DFT results

Calculations on CuCdSb in F-43m with r2SCAN meta-GGA yield a density of 7.87 g/cm³, an energy above competing phases of 37 meV/atom, a cohesive energy of 2.54 eV/atom and a states at Fermi level of 0.28 per eV per atom.
Calculations on Sr2Bi in I4/mmm with r²SCAN+rVV10 yield a resistivity times mean free path along worst axis of 457 ×10⁻¹⁶ Ω m².
Calculations on interstitial Sr in Sr2Zr7O16 in R-3 (in the growth that favours it most) with r²SCAN with HSE06 band edges yield a formation energy with Fermi level at valence band top (charge +2) of -2.26 eV and a formation energy with Fermi level at valence band top (charge +1) of 2.16 eV.
Calculations on SrHf(BO3)2 in R-3 with r²SCAN shifted to the HSE06 gap yield an onset of direct absorption at 1 per μm of 7.20 eV, a calculated onset above band gap of 0.11 eV, an onset of direct absorption at 10 per μm of 7.58 eV, a direct absorption at 589 nm of 0.00 per μm and an efficiency of an ideal solar cell 0.5 μm thick by direct absorption of 0.0 %.
Calculations on Cs2HgZn2Cl6 in P-1 with r²SCAN+rVV10 yield a field gradient Vzz (Cs) of 2.92 ×10²¹ V/m², a field gradient's asymmetry (Cs) of 0.73, a quadrupole coupling size (Cs) of 0.242 MHz, a highest NQR line (Cs) of 0.049 MHz, a field gradient Vzz (Zn) of -5.63 ×10²¹ V/m² and a field gradient's asymmetry (Zn) of 0.79.
With r²SCAN+U, we obtain for Li4FeAsO6 in C2 a mean Bader basin volume (Li) of 2.9 Å³, a mean Bader basin volume (Fe) of 7.4 Å³, a mean Bader basin volume (As) of 5.9 Å³ and a mean Bader basin volume (O) of 13.1 Å³.
Calculations on Na2Ga3N3H2 in R3m with HSE06 hybrid DFT yield a volume of 11.9 Å³ per atom.
With r2SCAN meta-GGA, we obtain for La3Rh3Ga2 in Cmcm a nearest neighbours (Rh–Ga) of 2.54 Å and a nearest neighbours (La–Rh) of 2.86 Å.
With SCAN0, we obtain for Hg2GeSe4 in I-42m a calculated band gap of 2.07 eV. When Hg2GeSe4 (I-4) is measured, the optical gap is 1.17 eV (at an unstated temperature, by diffuse reflectance).
Calculations on Mg4RhPt2 in R-3m with r2SCAN meta-GGA yield a states at the Fermi level per eV per atom of its element (Rh 4d) of 0.49 and a states at the Fermi level per eV per atom of its element (Pt 5d) of 0.091.
Calculations on Pd2Zn3In in P6/mmm with r2SCAN meta-GGA yield a unscreened plasma energy of free electrons of 6.89 eV, a least unscreened plasma energy over polarisations of 6.25 eV, a lowest plasmon of 11.42 eV, a plasmonic quality −ε1/ε2 at 633 nm of 0.31, a sunlight absorbed by an opaque piece of 31 % and a daylight through a 10 nm film of 32 %.
Calculations on Cs3MnS3 in Cmce with r²SCAN+rVV10 yield a net magnetic moment of 0.00 μB per atom.
With PBEsol+DMFT, we obtain for a cobalt-on-iron substitution (CoFe) (site 1 of 2) in ε′-iron(I) hydride (doped with 6.25% cobalt) a largest lasting moment of a d shell in the paramagnet of 1.653 μB and a largest instantaneous moment of a d shell of 2.284 μB.
Calculations on Ti3MoRu3Co in P4mm with DFT (PBEsol) yield a net magnetic moment of 0.18 μB per atom.
Calculations on Pnma YFeO3(110) on P-31m PbSb2O6(11-20) with r²SCAN+rVV10 with HSE06 band edges yield a valence offset (film less substrate) of -0.23 eV and a conduction offset (film less substrate) of 0.19 eV.
With PBEsol+U, we obtain for PdAsO4 in Cm a static dielectric constant of 45.0.
With r2SCAN meta-GGA, we obtain for La2Mn3Si5 in P-1 an electrons per atom (filled shells, La 5d) of 2.4, a band centre from the Fermi level (filled shells, La 5d) of -2.86 eV, an electrons per atom (filled shells, La 4f) of 0.2, a band centre from the Fermi level (filled shells, La 4f) of -1.86 eV, an electrons per atom (filled shells, Mn 3d) of 5.7 and a band centre from the Fermi level (filled shells, Mn 3d) of -2.65 eV.
Calculations on aluminum(III) oxide in C2/c with r2SCAN meta-GGA yield a calculated band gap of 5.26 eV. Experiment gives Al2O3 (sapphire, R-3c) a band gap of 8.86 eV (perpendicular orientation).
With PET-OMAD-S (machine-learned potential), we obtain for TaNb4Mo in Cmmm (-1% uniaxial strain along [100]) a lowest optical phonon at the zone centre (negative if imaginary) of 108.3 cm⁻¹.
Calculations on C14H13BrCl2N2O2PtS in P-1 with r²SCAN+rVV10 yield an energy above hull of 302 meV/atom, a cohesive energy of 4.81 eV/atom, a density of 2.42 g/cm³ and a formation energy with spin-orbit coupling of -0.168 eV/atom.
With r2SCAN meta-GGA, we obtain for Ba2Pt6BAs in R-3m an interband ε2 (3 eV) of 10 and an interband ε2 (5 eV) of 5.6.
Calculations on SrV2SbO8 in C2/m with r²SCAN+U yield a mean Bader charge (Sr) of 1.71 e, a mean Bader charge (V) of 2.25 e, a mean Bader charge (Sb) of 2.84 e and a mean Bader charge (O) of -1.13 e.
With r²SCAN, at 300 K with vibrations, we obtain for ErNi5B2 in Immm a volume at 300 K with vibrations by r2SCAN of 10.98 Å³ per atom.
With r2SCAN meta-GGA, we obtain for Y2Ag2Ga3 in Cmcm a permittivity at 633 nm (ε1) of 0.44 and a permittivity at 633 nm (ε2) of 16.